With r2SCAN meta-GGA, we obtain for EuCuIn4 (space group Cmcm) (remark: metallic, and in good metals electrons carry most of the heat) a bulk-to-shear modulus ratio of 1.91, a P-wave velocity VP of 3.43 km s⁻¹, a transverse sound velocity of 1.90 km s⁻¹, a mean sound velocity vm of 2.12 km s⁻¹, a T_Debye of 220 K and a minimum phonon thermal conductivity of 0.49 W/mK.

With r2SCAN meta-GGA, we obtain for TaO2 (space group #61) (at 300 K) a 50% quantile of the κL-weighted phonon frequency distribution for a 100 nm grain size of 87 cm-1 and a 90% quantile of the κL-weighted phonon frequency distribution for a 100 nm grain size of 291 cm-1.

Calculations on FeTi2H2 (space group #139) with DFT-LDA (remark: without LO-TO splitting) yield a highest-frequency Γ mode without LO–TO splitting of 1327 cm-1.

With r2SCAN meta-GGA, we obtain for Th2LaLiN4 (space group #63) a calculated direct band gap of 1.27 eV and a calculated band gap in the presence of spin-orbit coupling of 0.64 eV.

Calculations on CoFeIn2AlO7 (space group P63mc) with r2SCAN+U yield a bulk modulus of 186 GPa.

With r2SCAN+rVV10, we obtain for TlMgMnTe3 (space group P21/m) an average volume per atom of 30.6 Å3/atom.

Calculations on D022-TiGa3 (space group I4/mmm) with r2SCAN meta-GGA yield an average volume per atom of 15.4 Å3/atom. Experiment gives it a volume of 15.75 Å³/atom (diffraction).

Calculations on Ag2ZnSnS4(001) with an AlInN2(010) [wurtzite (10-10)] overlayer with r2SCAN+rVV10 with HSE06 band edges yield a valence band step from Ag2ZnSnS4 to AlInN2 of -0.51 eV and a conduction band step from Ag2ZnSnS4 to AlInN2 of 0.68 eV.

Calculations on SrCo2Ga2 (space group I4/mmm) with r2SCAN meta-GGA yield an average Bader charge of Sr of 1.38 e, an average Bader charge of Co of -0.34 e and an average Bader charge of Ga of -0.35 e.

With HSE06 hybrid DFT, we obtain for Ni2BaSi2O7 (space group #139) (remark: not the ground state) an E_form of -2.15 eV/atom.

With r2SCAN meta-GGA, we obtain for Ni2AgSe3 (space group #164) a C11 of 124 GPa, a C12 of 42.1 GPa, a C13 of 47.8 GPa, a C33 of 74.8 GPa, a C44 of 15.4 GPa and a C14 of 8.3 GPa.

With DD-RSH-CAM with spin-orbit coupling, we obtain for Lu3Ba4NaH6O6 (space group #14) a calculated DD-RSH-CAM minimum direct gap minus fundamental gap of 0.19 eV.

Calculations on Mn3K2S4 (space group #13) with r2SCAN meta-GGA yield a maximum magnetic moment on an individual atom of 4.08 Bohr magnetons, a saturation magnetization of 0.00 T and an energy of the lowest non-ferromagnetic order relative to the ferromagnetic state of -310 meV per magnetic atom.

With r2SCAN meta-GGA, we obtain for cristobalite-type GeO2 (space group #92) (at 300 K) a median mean free path of heat-carrying phonons of 16 nm, a median phonon group velocity (heat-carrying modes) of 2.8 km s⁻¹ and a τ_median of heat-conducting phonons of 6.4 ps.

With r2SCAN meta-GGA, we obtain for L21 InAg2Ho (remark: 4f levels left out) a calculated band gap Eg of 0.00 eV.

Calculations on BiAg2NaCl6 (space group #146) with GW (G0W0@r2SCAN) yield a calculated band gap Eg of 4.81 eV.